Simulation summary

NdScO3 (Cmcm) by r2SCAN meta-GGA -> cell volume per atom 12.7 A^3/atom [measured: NdScO3 (Pnma): volume = 12.91 Å³/atom (diffraction)]
InAlN2 (R-3m), on the lattice of ScAlN2 by GGA-PBEsol -> bulk elastic modulus 284 GPa
Fe2O3 (R-3) by r2SCAN meta-GGA -> ρ 5.07 g/cm^3, crystal binding energy relative to isolated atoms 5.16 eV/atom [measured: Fe2O3 (R-3c): density = 5.12 g/cm³ (given as specific gravity), cohesive energy = 2403.8 kJ/mol, or 4.9827 eV per atom (atomization enthalpy from thermochemical formation enthalpies)]
Li3Sb (Fm-3m), +0.8% uniaxial strain along [110] by GLLB-SC -> m_h* (harmonic average over directions) 0.314 m0
Cs2PoSe3 (Cm) by r2SCAN+rVV10 -> ρ 5.08 g/cm^3, crystal binding energy relative to isolated atoms 2.88 eV/atom
Rb5Na7Lu4F24 (P2), compare: mixture by RPBE against the same mixture -> RPBE energy relative to the mixture of competing phases 2 meV per atom
Co3Ni2Pt (C2/m), double counting: fixed, kelvin: 600 by PBEsol+DMFT at 600 K with a fixed double counting, paramagnetic -> charge gap of the paramagnetic DMFT solution 0.0 eV, mass enhancement m*/m from DFT+DMFT 2.3, γ per formula unit (DMFT) 101.3 mJ/(mol K²), largest long-lived local moment along one axis in paramagnetic DMFT 1.1 μB, highest DMFT-calculated instantaneous local moment along the quantization axis 1.71 μB
RhCuZn2 (I4/mmm) by GGA-PBEsol -> logarithmic average phonon frequency ω_log 13.7 meV, λ × mean-squared phonon energy 56 meV²
Na3AuSe2 (R-3c) by r2SCAN+rVV10 -> cell volume per atom 25.2 A^3/atom
BiB3S6 (P-6c2) by r2SCAN+rVV10 -> frequency of the lowest-lying optic mode at the zone centre 7 cm^-1, maximum phonon frequency ω_max at Γ (with NAC) 989 cm^-1
tetragonal CsPbBr3 by r2SCAN+rVV10 -> formation energy per atom -1.47 eV/atom
NaPbIO6 (P4_2nm) by r2SCAN+rVV10 -> magnetization M 0.00 μ_B/atom
ScMoB4 (Cmmm) by r2SCAN meta-GGA -> formation energy per atom -0.65 eV/atom
LiCuNiF6 (R-3) by r2SCAN+rVV10 -> formation energy ΔE_cp relative to the most competing phases 34 meV per atom
LaNiHgSi (Cmmm), (001) plane strained biaxially by +1% by revPBE -> density of states N(E) averaged over approximately E_F ± 0.2 eV 0.692 states/eV per atom
pyrite-type MgTe2 by HSE06 hybrid DFT -> calculated E_g (direct) 1.775 eV
Mn2CoSi (Pnma) by r2SCAN+rVV10 -> ρ 6.89 g/cm^3, crystal binding energy relative to isolated atoms 4.37 eV/atom, density of states at the Fermi energy 0.60 per eV per atom
Ga2AlN3 (P3m1), -1.2% uniaxial strain along [11-20] by DFT-LDA -> electron effective mass 0.24 m0
Te2SO7 (Pmn21) by r2SCAN, static, by perturbation theory -> largest static nonlinear optical coefficient d for parallel polarisations 4.86 pm/V, powder-averaged static SHG coefficient 2.91 pm/V
NbSbO4 (Cc) by r2SCAN meta-GGA -> ε_∞ 5.60, frequency of the lowest-lying optical mode 72 cm^-1, maximum phonon frequency ω_max at Γ (with NAC) 905 cm^-1, largest principal refractive index 2.40, largest principal value of Z*(Nb) 8.46 e
chalcopyrite CuGaSe2 by r2SCANh -> formation energy per atom -0.63 eV/atom [measured: formation enthalpy = -316.6 kJ/mol]
TiNbMoRu (F-43m) by GGA-PBEsol -> frequency of the lowest Γ-point optical mode (negative values denote imaginary frequencies) 201.3 cm^-1, λ_e-ph 0.508, electron mean free path λ (300 K) 6.077 nm
HgCd2Br4Cl2 (R-3m), (0001) slab by r2SCAN+rVV10 -> specific surface energy 0.10 J/m2
2H-SiC (P6_3mc), strained +1.5% in shear between [0001] and [11-20] by PET-MAD-S 1.6 (machine-learned potential) -> Tr(κ_L)/3 at 300 K 466.1 W/m·K, basal-plane (⊥ c) lattice thermal conductivity at T = 300 K 487.6 W/m·K, c-axis phonon thermal conductivity κ_ph at T = 300 K 423.0 W/m·K, direction-averaged lattice contribution to the thermal conductivity at 300 K with every element isotopically pure 511.3 W/m·K [measured: unstrained SiC (4H, P63mc): thermal conductivity = 4.9 W/(cm K) (300 K); unstrained SiC (6H, P63mc): thermal conductivity = 4.9 W/(cm K) (in the basal plane, 298 K), thermal conductivity = 273 W/(m K) (single crystal, along c, 300 K, semi-insulating)]